Simulation summary

We ran r2SCAN+SOC on electron transport in YAlTeO₆ (No. 163) and found that its (PF/τ)_max (300 K, abs(S) ≥ 100 μV/K) is 3.0 ×10¹⁰ W/(m K² s).
We ran r²SCAN on dibarium trisilicate (Ba₂Si₃O₈) (No. 4) (at 600 K) and found that its intragrain lattice thermal conductivity along a for a grain size of 100 nm is 0.97 W/m·K, its lattice thermal conductivity along the b axis within a single 100 nm grain is 1.5 W/m·K and its lattice thermal conductivity along the c axis within a single 100 nm grain is 0.89 W/m·K.
We ran r2SCAN+rVV10 on BaYPdTe₃ (No. 63) and found that its mean Bader atomic volume of barium is 27.6 Å³, its mean Bader atomic volume of yttrium is 16.0 Å³, its mean Bader atomic volume of palladium is 22.5 Å³ and its mean Bader atomic volume of tellurium is 39.3 Å³.
When magnesium orthosilicate (Mg₂SiO₄) (No. 164) (+0.5% biaxial strain in the (0001) plane) is calculated with r²SCAN, the frequency of the lowest Γ-point optical mode (negative values denote imaginary frequencies) is 157.2 cm-1, the average κL at 300 K is 8.452 W/m·K, the lattice contribution to the thermal conductivity normal to the c axis at 300 K is 5.689 W/m·K, the lattice thermal conductivity parallel to c (300 K) is 13.98 W/m·K and the average lattice thermal conductivity of the isotopically pure crystal at 300 K is 8.609 W/m·K. In experiments on unstrained Mg2SiO4 (forsterite, Pnma), the thermal conductivity is 5.1 W/(m K) (average value), the thermal conductivity is 3 W/(m K) (ceramic, approximate typical value) and the thermal conductivity is 5.03 W/(m K) (293 K).
We ran r²SCAN on CsRbTl₂F₄ (No. 10) and found that its Tl 6p electron count per atom (filled states) is 0.5, its Tl 6p-band center vs. VBM (occupied states) is -2.72 eV, its F 2p electron count per atom (filled states) is 5.7 and its F 2p-band center vs. VBM (occupied states) is -2.06 eV.
We ran r2SCAN+rVV10 shifted to the HSE06 gap on antimony monohydride (SbH) (No. 12) and found that its computed E_onset − Eg is 0.62 eV, its photon energy at which the direct absorption coefficient reaches 10 μm⁻¹ is 2.46 eV, its linear absorption coefficient (direct transitions, 589 nm) is 0.00 per μm and its ideal solar conversion efficiency of a 0.5 micron thick PV cell without phonon-assisted absorption is 10.4 %.
When brownmillerite dicalcium ferrite is calculated with r2SCANh (remark: in its own antiferromagnetic order), the net magnetic moment μ is 0.00 Bohr magnetons per atom.
When the (110) face of KBiP₂S₇ (No. 14) (outermost layer S, subsurface S, from the bulk band edges) is calculated with HSE, the E_vac − E_CBM is 3.38 eV.
When C₂H₅N₉O (No. 14) is calculated with r2SCAN+rVV10, the E_hull is 263 meV per atom, the atomization energy per atom is 4.36 eV atom⁻¹ and the density ρ is 1.79 g cm⁻³.
We ran r2SCAN+rVV10 on LaMg₂MnGaP₄ (No. 14) and found that its E_form is -0.81 eV atom⁻¹.
We ran r²SCAN on AgSbSeS (No. 123) and found that its plasma frequency is 3.38 eV, its vF,rms is 6.84 ×10⁵ m/s, its bulk resistivity × electron mean free path is 31.8 ×10⁻¹⁶ Ω m², its lowest plasma frequency ωp is 2.42 eV, its largest principal plasma frequency is 3.77 eV and its ρ × λ (best axis) is 25.8 ×10⁻¹⁶ Ω m².
When the Ge (001)/Rh₂Ge interface is calculated with r2SCAN with HSE06 band edges, the n-type barrier height is 0.669 eV and the p-type barrier height is -0.0163 eV.
We ran vdW-DF-C09 on NbIrLi (P-62m) (remark: doubtful: it includes the strain energy of another functional's geometry) and found that its E_form is -0.18 eV atom⁻¹.
When Sr2Ca2In2N (I41/amd) is calculated with r²SCAN, the Sr 4d projected DOS at the Fermi level (states/eV per Sr atom) is 0.46, the Ca 3d projected DOS at the Fermi level (states/eV per Ca atom) is 0.16, the In 5s projected DOS at the Fermi level (states/eV per In atom) is 0.005, the In 5p projected DOS at the Fermi level (states/eV per In atom) is 0.77 and the N 2p projected DOS at the Fermi level (states/eV per N atom) is 0.041.
When C12H12Br3N2Sb (P-1) is calculated with r2SCAN+rVV10, the ⟨q_Bader⟩(N) is -1.37 e, the ⟨q_Bader⟩(H) is 0.07 e, the ⟨q_Bader⟩(C) is 0.17 e, the ⟨q_Bader⟩(Sb) is 1.54 e and the ⟨q_Bader⟩(Br) is -0.57 e.
When Mn₃NiAl₄ (No. 47) is calculated with r²SCAN, the distance between the nearest nickel and aluminum atoms is 2.55 Å and the distance between the nearest manganese and aluminum atoms is 2.59 Å.
When Eu_{W} in ordered WSe₀.₅S₁.₅ (No. 6) (site 1a at 0 0 0) is calculated with r2SCAN+rVV10 with HSE06 band edges, the zero-phonon line (ZPL) for electron capture at q = -1 is 0.85 eV, the lattice reorganization energy λ (e⁻ capture, initial q = -1) is 0.02 eV, the luminescence band maximum for radiative capture of an electron by the defect with charge -1 is 0.83 eV and the emission bandwidth at 300 K for electron capture by a center of charge -1 is 0.08 eV.
We ran GGA-PBEsol on CuPtAl₂ (No. 47) and found that its atomic volume is 13.7 A^3/atom.
When chalcopyrite AgAlS2 (I-42d) is calculated with PET-OMat-S (machine-learned potential) (remark: without LO-TO splitting), the highest Γ-point phonon frequency is 420 cm-1.
We ran r²SCAN on Sc₂TaNbGe₂ (No. 115) and found that its rigidity modulus is 49.9 GPa, its elastic modulus is 132 GPa, its Poisson's ratio ν is 0.32, its density ρ is 7.42 g cm⁻³, its bulk modulus of elasticity is 124 GPa and its universal anisotropy index (5G_V/GR + KV/KR − 6) is 6.6.
When Ni₂Ga (No. 12) is calculated with r²SCAN, the rigidity modulus is 77.8 GPa, the elastic modulus is 206 GPa, the Poisson's ratio ν is 0.32, the density ρ is 9.12 g cm⁻³, the bulk modulus of elasticity is 192 GPa and the universal anisotropy index (5G_V/GR + KV/KR − 6) is 1.4.
When LaPd₂Ge₃ (No. 139) is calculated with r²SCAN, the hyperbolic bandwidth is 0.00 eV and the mean ε2 over 800–2500 nm (interband only, no Drude term) is 35.
When Cs2SeI2Br4 (I4/mmm) is calculated with r2SCAN+rVV10, the atomic volume is 36.6 A^3/atom.
We ran r²SCAN on Ba5Ga6F2 (P-3c1) and found that its effective mass of electrons in the (001) plane is 2.4 m0 and its electron effective mass along c is 0.74 m0.
We ran r²SCAN on MnNiP (No. 62) and found that its plasma frequency is 3.07 eV, its vF,rms is 3.25 ×10⁵ m/s, its bulk resistivity × electron mean free path is 17.7 ×10⁻¹⁶ Ω m², its lowest plasma frequency ωp is 2.36 eV, its largest principal plasma frequency is 3.76 eV and its ρ × λ (best axis) is 11.8 ×10⁻¹⁶ Ω m².
We ran r2SCAN+rVV10 on SrBi₅O₉ (No. 1) and found that its distance between the nearest bismuth and oxygen atoms is 2.04 Å and its distance between the nearest strontium and oxygen atoms is 2.55 Å.
We ran r²SCAN on TiV₃Al₂C₂ (No. 156) and found that its atomic volume is 12.3 A^3/atom.
When CaMgPd₂Zn (No. 119) is calculated with PET-MAD-S 1.6 (machine-learned potential), the frequency of the lowest Γ-point optical mode (negative values denote imaginary frequencies) is 101.6 cm-1.
We ran LDA on As_{S} (next to 3 Cr and 1 In) in CuInCr₄S₈ (No. 216) (1 in 16) and found that its net spin magnetic moment per cell is 22.91 μB and its max. atomic spin moment ms is 3.225 μB.
We ran r2SCAN+rVV10 on AlB2-type MnB2 (P6/mmm) and found that its largest local moment is 2.87 μB, its saturation magnetisation μ_0M_s is 0.00 T, its Fermi-level spin polarization magnitude is 0.00 % and its energy by which FM order is favored over the best competing order is -213 meV per magnetic atom. When MnB2 (P6/mmm) is measured, the ordered moment is 2.6 μB (powder, for Mn, neutron diffraction) and the saturation moment per atom is 0.0833 μB (AlB2 type, bulk magnetic measurements).
We ran r²SCAN on SrNi₂P₂ (No. 139) and found that its mean Sr on-site force constant is 69 N/m, its mean Ni on-site force constant is 121 N/m and its mean P on-site force constant is 149 N/m.
When Sᵢ in NaCl-type barium sulfide (in the growth that favours it most) is calculated with r2SCAN+rVV10 with HSE06 band edges (remark: further charges may be stable), the energy of defect formation with the Fermi level at the gap centre is 1.36 eV.